Crystal & Symmetry & Case & Theory & Remark & Result & measured \\
\hline
monoclinic Cu5CaK5O6 & C2/m & - & r2SCAN+U & - & average volume per atom 18.1 Å3/atom & - \\
CrVO4-type indium orthophosphate & - & - & PET-OMat-S+D3(BJ) (machine-learned potential) & - & average volume per atom 12.3 Å3/atom & volume 11.75 Å³/atom (diffraction) \\
tetragonal SnPb4S3Se2 & I4/mmm & (110)-plane biaxial strain: +3.6%, cell clamped out of plane & GGA-PBEsol & - & strain energy E_s 27.93 meV atom⁻¹; direction-averaged in-plane stress σ_ip (positive for tension) 4.225 GPa & - \\
tetragonal AlPt4Sc2Si3 & P-4m2 & - & r²SCAN & metallic, and in good metals electrons carry most of the heat & ratio of bulk modulus to shear modulus 3.61; speed of sound (longitudinal) 4.87 km s⁻¹; transverse sound velocity 2.19 km s⁻¹; average sound velocity 2.47 km s⁻¹; Debye temperature 290 K; κ_min 0.80 W/m-K & - \\
Sr(111) on ZrN(110) (rock salt structure) & - & - & r2SCAN+rVV10 & - & ideal work of separation (W_sep) 2.19 J m⁻²; θ_c 0 °; interlayer distance at the interface 2.03 Å & - \\
Y3RuIr2In2Sn & Amm2 & - & r²SCAN & - & unscreened intraband plasma energy 2.78 eV; minimum unscreened plasma energy over polarizations 2.33 eV; lowest plasmon energy ħω_pl 14.32 eV; −Re(ε)/Im(ε) at a wavelength of 633 nm 0.07; α_s (opaque sample) 43 %; daylight transmittance of a 10 nm film 30 % & - \\
tetragonal SnRh4ZrMg2 & P4/mmm & - & r²SCAN & - & shear modulus 68.5 GPa; Young's modulus (Y) 180 GPa; Poisson ratio (ν) 0.32; mass density 8.81 g/cm3; bulk modulus B 164 GPa; universal anisotropy 0.69 & - \\
WPd5Cu4 & P4/mmm & (110) surface, 7.9 Å film & HISS & - & theoretical bandgap energy 0.00 eV & - \\
monoclinic Zn2CuTl3F9 & C2/m & - & r²SCAN & - & hull distance 13 meV atom⁻¹; cohesive energy 3.59 eV/atom; mass density 7.69 g/cm3; SOC-corrected formation energy -2.150 eV/atom & - \\
triclinic C18H13Cl2NO3 & P-1 & - & r2SCAN+rVV10 & - & hull distance 272 meV atom⁻¹; cohesive energy 5.17 eV/atom; mass density 1.58 g/cm3 & - \\
orthorhombic Am3O4Br & Cmcm & - & r²SCAN & - & m_h* (∥ a) 5.1 m0; m_h* (∥ b) 24 m0 & - \\
Ge5Si11 & P1 & (001) surface, ending in half a plane of Ge over Si, Ge and Ge, from the bulk band edges & r²SCAN & - & surface ionization energy 4.93 eV & - \\
tetragonal ZnMgTe2 & I-42d & absolute temperature 300 K & r2SCAN+rVV10 & - & a-axis phonon thermal conductivity κ_ph 12 W/m-K; phonon thermal conductivity along b 12 W/m-K; κ_lat (c axis) 12 W/m-K & - \\
tetragonal SnNiMg & P4/nmm & - & r²SCAN & - & Ni-3d N(E_F) per eV per Ni atom 0.71; Sn-5s N(E_F) per eV per Sn atom 0.050; Sn-5p N(E_F) per eV per Sn atom 0.70 & - \\
orthorhombic Th2S5 & Pbcn & point defect Se_S, 8d (0.1, 0.4, 0.15), at the defect's most favourable chemical potentials & r2SCAN with HSE06 band edges & further charges may be stable & defect formation energy of the +2 charge state for E_F at the valence band edge -0.12 eV; defect formation energy of the 0 charge state for E_F at the valence band edge 0.15 eV; defect formation energy of the -1 charge state for E_F at the valence band edge 2.77 eV; defect formation energy of the -2 charge state for E_F at the valence band edge 5.36 eV & - \\
orthorhombic SnAlCuS4 & Imma & - & HSE06 with spin–orbit coupling & - & intrinsic carrier density at 900 K 3e+16 per cm³ & - \\
orthorhombic NiBaO2 & Cmcm & under +1.2% shear between [001] and [010] & GGA-PBEsol & - & lowest optical phonon frequency at Γ (imaginary shown as negative) 22.03 cm-1 & - \\
tetragonal LaCa2SiN & P4/mmm & - & r²SCAN & - & C11 145 GPa; C12 29.9 GPa; C13 32.1 GPa; C33 159 GPa; C44 51.2 GPa; C66 56.7 GPa & - \\
orthorhombic Co5B16 & Pmma & absolute temperature 600 K & r²SCAN & - & third-order anharmonic force in classically sampled thermal configurations as a percent of the harmonic force 21; percent of heat-carrying phonon scattering due to four-phonon processes 7; percent of lattice heat conduction due to interband phonon tunneling 11 & - \\
Cs2SiP2 & Ibam & electrons & HSE06 with spin–orbit coupling & - & Seebeck coefficient S at T = 600 K and doping concentration 1e+18 cm⁻³ -692 μV/K; Seebeck coefficient S at T = 600 K and doping concentration 1e+19 cm⁻³ -494 μV/K; Seebeck coefficient S at T = 600 K and doping concentration 1e+20 cm⁻³ -298 μV/K; Seebeck coefficient S at T = 600 K and doping concentration 1e+21 cm⁻³ -118 μV/K & - \\
FeCuGe & Cmcm & on the lattice of FeCuSi & PBEsol+DMFT & - & maximum dynamically screened moment of a d shell in the paramagnetic state 0.892 μB; max. d-shell μ_inst 1.902 μB; effective mass enhancement 2.233 & - \\
monoclinic Cu2SbBr6 & C2/m & - & r2SCAN+U+rVV10 & - & magnitude of the Cu spin magnetic moment with spin-orbit coupling 0.21 μB; net spin magnetic moment including spin–orbit interaction 0.94 μB per formula unit & - \\
monoclinic ScLiAs2O7 & C2 & - & r²SCAN & - & As–O nearest-neighbor distance 1.66 Å; Sc–O nearest-neighbor distance 2.03 Å; Li–O nearest-neighbor distance 2.10 Å & - \\
tetragonal RuCaGe3 & I4mm & - & r²SCAN & - & density of states at the Fermi level 0.51 per eV per atom & - \\
β-zinc diphosphide & P21/c & point defect Si_P, 4e (0.08, 0.74, 0.89) & DD-RSH-CAM & - & zero-phonon transition energy for hole capture by the q = -1 defect 0.99 eV; relaxation energy for hole capture in charge state -1 0.16 eV; mean phonon energy ħω for hole capture at q = -1 36 meV; lower limit of the Huang-Rhys parameter for hole capture at q = -1 4.6; classical activation energy for non-radiative capture of a hole by the defect with charge -1 1.05 eV; emission peak energy for radiative hole capture in charge state -1 0.83 eV & - \\
LaMg2AuIn & I4mm & - & r²SCAN & - & hyperbolic bandwidth 0.00 eV; mean imaginary dielectric constant ε₂ due to interband transitions at wavelengths of 800 to 2500 nm 34 & - \\
kilchoanite (tricalcium disilicate) & - & - & r²SCAN & - & shear modulus 48.7 GPa; Young's modulus (Y) 124 GPa; Poisson ratio (ν) 0.27; mass density 3.00 g/cm3; bulk modulus B 91.1 GPa; universal anisotropy 0.10 & density 2.99 g/cm³ (kilchoanite, orthorhombic, natural mineral) \\
rhombohedral Mn2MgF6 & R-3 & - & GGA-PBEsol & - & largest local spin magnetic moment μ_spin 4.279 μB & - \\
P-4m2 CdZnTe2(100) [zincblende (110)] on Pnma SnSe(100) & - & - & r2SCAN+rVV10 with HSE06 band edges & - & barrier height for holes going from the film to the substrate -0.21 eV; barrier height for electrons going from the substrate to the film 0.33 eV & - \\
Mo2C & Pbcn & - & AM05 & - & lattice parameter a 4.699 Å; b 5.998 Å; unit-cell parameter c 5.168 Å & a = 4.731 Å (powder XRD, on the paper's own axes) \\
monoclinic Pu2Cl5 & C2/c & - & r2SCAN+U & - & ΔE_f -2.45 eV/atom & - \\
rhombohedral indium gallium zinc oxide & R3m & +1% isotropic strain within the (0001) plane & PET-OMat-S (machine-learned potential) & - & strain energy E_s 1.777 meV atom⁻¹; direction-averaged in-plane stress σ_ip (positive for tension) 2.310 GPa & - \\